First-principles data

r²SCAN predicts that Ba4SiGeS4Se4 [Pm] (uniaxial strain ∥ [010]: -0.75%) has a theoretical electronic band gap of 2.6 eV.
PBEsol predicts that AgZnPO4 [I-4] ((001) in-plane biaxial strain of -0.8%) has a strain energy of 0.347 meV per atom and an average in-plane stress (tensile positive) of -0.405 GPa.
r2SCAN+U gives NiV2Te2O10 [P-1] a Néel temperature of 9.7 K, a mean-field transition temperature T_MF of 14 K, a Curie–Weiss temperature of -5.9 K, a bandwidth of spin-wave excitations of 4.8 meV, a maximum spin wave speed c_max of 2.3 km/s and a smallest spin wave velocity of 0.95 km/s.
r²SCAN predicts that ScVO2(SeO3)2 [P21/c] has a mean atomic volume of 14 Å³/atom. As measured, it has a volume of 13.42 Å³/atom (298 K, diffraction).